{"compound": "Sc2TaFe", "space_group": "P4mm", "method": "DFT-r2SCAN", "average volume per atom [Å³ per atom]": 19}
{"compound": "trigonal In2GaN2As", "space_group": "P3m1, No. 156", "method": "rev-vdW-DF2", "average volume per atom [Å³ per atom]": 18}
{"compound": "Sc2RuIn", "space_group": "P4/mmm", "system": "at 1.5 GPa", "method": "DFT-HSE06", "average volume per atom [Å³ per atom]": 19, "measured": "Sc2RuIn (P4/mmm) at ambient pressure: volume 19.23 Å³/atom (293 K, diffraction)"}
{"compound": "triclinic ordered CaMg2S0.5Se2.5", "space_group": "P-1, No. 2", "method": "PET-OMat-S+D3(BJ) (machine-learned potential)", "average volume per atom [Å³ per atom]": 21}